According to TM, 4Hb-tantalum diselenide [P6$_{3}$/mmc] (ε$_{biax}$ = +1.2% in the (10$\bar{1}$0) plane) has a density of states N(E) averaged over approximately E$_{F}$ ± 0.4 eV of 0.552 states/eV per atom.
At the HSE06 level, YMo5 [P4/mmm] (on the lattice of ScMo5) shows a density of states N(E) averaged over approximately E$_{F}$ ± 0.2 eV of 0.562 states/eV per atom.
According to PBEsol, Ba$_{2}$MgS$_{2}$Br$_{2}$ [I4/mmm] has a computed direct gap E$_{g}$,dir of 2.788 eV.
Experiment gives unstrained Fe3Si (Fm-3m) a volume of 11.24 Å³/atom (diffraction). According to MACE-MPA-0 (machine-learned potential), triiron silicide (Fe$_{3}$Si) [Fm$\bar{3}$m] (uniaxial strain ε = -3.6% along [110]) has a volume of 11.1 Å3/atom.